When 121Sb Mössbauer spectroscopy of CeLi2NaSb2 [P-3m1] is calculated with r²SCAN, the Sb isomer shift relative to InSb is 1.53 mm/s, the quadrupole coupling eQV_zz at the Sb site is -0.92 mm/s, the zz component of the Sb electric-field-gradient tensor in its principal axis system is 2.10 ×10²¹ V/m² and the quadrupole asymmetry parameter for antimony is 0.01. When the (101) surface of BaZnSe2 [P42/m] (8.5 Å film) is calculated with LDA, the E_vac − E_CBM is 2.95 eV. When C14H15IO4S [P-1] is calculated with r2SCAN+rVV10, the nearest-neighbour bond length d(C–H) is 1.08 Å, the nearest-neighbour bond length d(C–O) is 1.21 Å, the shortest C–C distance is 1.36 Å, the nearest-neighbour bond length d(O–S) is 1.50 Å and the nearest-neighbour bond length d(C–I) is 2.10 Å. When Ni3Nb [P6_3/mmc] is calculated with r²SCAN, the incompressibility is 231 GPa. When Rb4H4TeS3 [Cm] is calculated with r²SCAN, the volume per atom is 26.2 Å³/atom. When Li2CuAsO4 [Pmn21] is calculated with r²SCAN, the conduction-band effective mass is 0.53 m_0. When MnTiB4 [P6/mmm] is calculated with r²SCAN, the Ti 3d projected DOS at the Fermi level (states/eV per Ti atom) is 0.26, the Mn 3d projected DOS at the Fermi level (states/eV per Mn atom) is 0.29 and the B 2p projected DOS at the Fermi level (states/eV per B atom) is 0.048. We ran vdW-DF3-opt2 on antifluorite Na2S [Fm-3m] and found that its elastic modulus C33 is 56.2 GPa, its elastic modulus C44 is 18.4 GPa and its elastic modulus C66 is 18.4 GPa. As measured, it has a C44 of 21.3 GPa (antifluorite). When a neutral Ge vacancy in MnPdGe [P-62m] (site 1a at 0 0 0, Ge-rich) is calculated with r²SCAN, the formation enthalpy is 0.70 eV. When Pt7Ni5 [Cmmm] is calculated with r²SCAN, the abs(m_spin) on Ni (SOC) is 0.94 Bohr magnetons, the abs(m_spin) on Pt (SOC) is 0.30 Bohr magnetons and the total spin magnetization with SOC is 6.42 μB per formula unit. We ran r²SCAN on In2RuSc [Cmcm] and found that its ε2 at 0.5 eV excluding the intraband (Drude) term is 26, its ε2 at 0.75 eV excluding the intraband (Drude) term is 29, its ε2 at 1 eV excluding the intraband (Drude) term is 22, its ε2 at 1.25 eV excluding the intraband (Drude) term is 20, its ε2 at 1.5 eV excluding the intraband (Drude) term is 25 and its ε2 at 2 eV excluding the intraband (Drude) term is 22. When cinnabar-type HgSe [P3221] is calculated with r2SCAN + SOC (remark: The undoped crystal's own electrons and holes change the coefficient by 10 μV/K or more up to 10¹⁸ per cm³ at 900 K, and the second set's often at heavier doping and lower temperature too. Those values hang on the gap, and on giving electrons and holes the same relaxation time. r2SCAN usually makes a gap too narrow. HSE06 gives these bands a gap of 1.40 eV), the S (undoped, τ ∝ 1/DOS, 600 K) is -880 uV/K and the S (undoped, τ ∝ 1/DOS, 900 K) is -602 uV/K. When ordered GaP0.2As0.8 [Imm2] (ε_biax = +3% in the (001) plane, all other strains zero) is calculated with HSE06@PBE, the computed Eg^dir is 0.858 eV. When unstrained GaP0.2As0.8 (alloy, F-43m) is measured, the band gap is 1.62 eV (300 K). We ran PET-OMat-S (machine-learned potential) on CrV3Zr2 [R-3m] and found that its E_form is 0.00 eV atom⁻¹. When SnPbRb2Sb2 [P3m1] is calculated with r2SCAN+rVV10, the electron effective mass for density of states calculations is 0.18 m_0, the effective DOS Nc (T = 300 K) is 1.9e+18 cm^-3, the spacing of the two lowest CBs is 0.33 eV, the effective mass of holes is 0.32 m_0, the valence-band density-of-states effective mass is 0.98 m_0 and the effective valence band density of states (300 K) is 2.4e+19 cm^-3. We ran r2SCAN + SOC on MnLaBaS4 [Cmcm] and found that its MAE density is 0.064 MJ/m³, its magnetic anisotropy ΔE is 0.066 meV per magnetic atom, its μ₀H_a is 0.57 T, its magnetic hardness parameter is 1.01, its upper bound on (BH)_max is 16 kJ/m³ and its spin-only saturation magnetization μ₀M_s is 0.28 T. We ran r2SCAN+rVV10 with HSE06 band edges on a missing S atom in BaS2 (barium disulfide) [C2/c] (at the defect's most favorable μ limit) and found that its formation energy at the VBM for charge state 0 is 0.94 eV, its formation energy at the VBM for charge state -1 is 3.08 eV, its formation energy at the VBM for charge state -2 is 5.08 eV, its formation energy at the VBM for charge state -3 is 7.14 eV and its formation energy at the VBM for charge state -4 is 8.70 eV. We ran r²SCAN on BiAg3Y2Se6 [C2/m] and found that its incompressibility is 61 GPa. We ran r2SCAN+rVV10 on Tl2CdNpCl8 [P2/m] and found that its volume per atom is 30.9 Å³/atom. When Ir3V [P6_3/mmc] is calculated with r²SCAN, the wavenumber of the lowest-lying optical phonon at the Brillouin zone centre (negative if imaginary) is 85.11 cm^-1. We ran r²SCAN on a Cr3Si/Si(111) Schottky junction, with segregated In and found that its interfacial energy is 1.68 J/m^2. When a Si/Ge0.09375Si0.90625 heterostructure, strained to Si (110) is calculated with HSE06 + SOC, the conduction band step from the first layer to the second layer is 0.0224 eV, the valence band step from the second layer to the first layer is -0.106 eV, the computed band gap of the first layer is 1.12 eV and the computed band gap of the second layer is 1.04 eV. We ran r²SCAN on the (111) surface of Zr2Si3 [Pmmn] and found that its E_surf is 1.57 J/m^2. When Fe2Rb3S4 [Pnma] (temperature: 300 K) is calculated with r2SCAN+rVV10, the third- to second-order force ratio F3/F2 in percent at classical thermal displacements is 24, the percent of heat-carrying phonon scattering due to four-phonon processes is 9 and the coherence contribution to lattice thermal conductivity in percent is 18.